Simulation summary

Calculations on ordered Cs0.5Li0.5GaI4 [R-3] with r²SCAN+rVV10 yield a field gradient Vzz (Cs) of 0.44 ×10²¹ V/m², a field gradient's asymmetry (Cs) of 0.00, a quadrupole coupling size (Cs) of 0.036 MHz, a highest NQR line (Cs) of 0.008 MHz, a field gradient Vzz (Li) of -0.007 ×10²¹ V/m² and a field gradient's asymmetry (Li) of 0.00.
Calculations on sodium palladium phosphide (NaPd3P6) [C2/c] with DFT-PBEsol yield an energy of formation of -0.5 eV per atom.
Calculations on Ag3TaTe2Se2 [Cmm2] with r²SCAN+rVV10 yield a rms displacement at 298 K (Te, a) of 0.130 Å, a rms displacement at 298 K (Te, b) of 0.156 Å, a rms displacement at 298 K (Te, c) of 0.153 Å, a rms displacement at 298 K (Se, a) of 0.157 Å, a rms displacement at 298 K (Se, b) of 0.132 Å and a rms displacement at 298 K (Se, c) of 0.145 Å.
Calculations on a statistically disordered mixed crystal of Mn0.25Sc0.75Pd [Pm-3m] with DFT-r2SCAN yield a volume of 17 Å³ per atom.
Experimentally, CsPbCO3F (P-6m2) has a volume of 18.35 Å³/atom (293 K, diffraction). Calculations on CsPbCO3F [P-6m2] with DFT-PBEsol yield a volume of 18 Å³ per atom.
With DFT-r2SCAN, we obtain for RhPd2Al4 intermetallic [Cmmm] a field gradient Vzz (Pd) of 5.05 ×10²¹ V/m², a field gradient's asymmetry (Pd) of 0.39, a quadrupole coupling size (Pd) of 80.5 MHz and a highest NQR line (Pd) of 23.5 MHz.
With PET-MAD-S 1.6 (machine-learned potential), we obtain for Hf5TeS3 [Cm] a volume of 21 Å³ per atom.
With DFT-HSE06, we obtain for an In-on-La substitution (In_La) in non-crystalline La2O3 (remark: this method missed its lab check; a learned potential made the glass) a standard deviation over sites of the vertical level above valence band (charge +1 to 0) of 0.42 eV, a standard deviation over sites of the vertical level above valence band (charge -1 to 0) of 0.30 eV, a standard deviation over sites of the vertical level above valence band (charge -1 to -2) of 0.15 eV and a standard deviation over sites of the vertical level above valence band (charge -2 to -1) of 0.21 eV.
Calculations on MnGeTeO6 [P312] with r²SCAN+U yield a field gradient Vzz (Mn) of -0.92 ×10²¹ V/m², a field gradient's asymmetry (Mn) of 0.00, a quadrupole coupling size (Mn) of 7.31 MHz, a highest NQR line (Mn) of 2.19 MHz, a field gradient Vzz (Ge) of 2.07 ×10²¹ V/m² and a field gradient's asymmetry (Ge) of 0.00.
With DFT-PBEsol, we obtain for BaSrCa2P2O [I4mm] (-0.5% uniaxial deformation along [001]) an energy relative to the unstrained cell of 0.166 meV/atom and a uniaxial stress, positive in tension of -0.449 GPa.
Calculations on Ba2IrZn2 intermetallic [C2/m] with DFT-r2SCAN yield a mean Bader charge (Ba) of 1.16 e, a mean Bader charge (Ir) of -1.50 e and a mean Bader charge (Zn) of -0.41 e.
Calculations on Fe3Se2 [Cmcm] with PET-OMat-S (machine-learned potential) yield an energy of formation of 0.0 eV per atom.